| Formula | Symmetry | Case | Method | Result | lab value |
|---|---|---|---|---|---|
| SrLaAg2Sb2 | P-3m1, No. 164 | - | r²SCAN | lattice parameter along the a axis 4.732 Å; c 8.645 Å; density 6.792 g/cm3; average nearest-neighbor distance 2.966 Å | - |
| Sr2CaInN | P4/mmm | - | r²SCAN | lattice parameter along the a axis 5.320 Å; c 4.886 Å; density 4.133 g/cm3; average nearest-neighbor distance 2.764 Å | - |
| Cd2Hg3S2Te3 | R3m, No. 160 | - | r²SCAN | lattice parameter along the a axis 4.459 Å; c 54.57 Å; density 6.753 g/cm3; average nearest-neighbor distance 2.683 Å | - |
| B3Al4As6Sb | Imm2 | - | r²SCAN | lattice parameter along the a axis 3.755 Å; cell length b 3.765 Å; c 38.62 Å; density 4.328 g/cm3; average nearest-neighbor distance 2.291 Å | - |
| CoPdAg2In | P3m1, No. 156 | under biaxial strain of +0.8% in the (0001) plane | r²SCAN | lattice parameter along the a axis 4.320 Å; c 5.687 Å; density 8.960 g/cm3; average nearest-neighbor distance 2.685 Å; d_min(In–first shell) 2.796 Å; distance from indium to the furthest atom in its first coordination sphere 3.174 Å | - |
| rock-salt EuTe | Fm-3m | - | r2SCANh | lattice parameter along the a axis 6.611 Å | a = 6.598 Å |
| N-niobium(V) oxide | C2/m, No. 12 | under biaxial strain of -2% in the (001) plane | HSE06 | lattice parameter along the a axis 28.08 Å; cell length b 3.709 Å; c 17.66 Å; density 4.651 g/cm3; average nearest-neighbor distance 1.834 Å; d_min(O–first shell) 1.732 Å | unstrained Nb2O5 (phase not stated): density = 4.47 g/cm³ (given as specific gravity) |
| Ga3NPSb | P3m1, No. 156 | - | r²SCAN | lattice parameter along the a axis 3.785 Å; c 9.555 Å; density 5.265 g/cm3; average nearest-neighbor distance 2.214 Å; smallest interatomic separation 1.948 Å | - |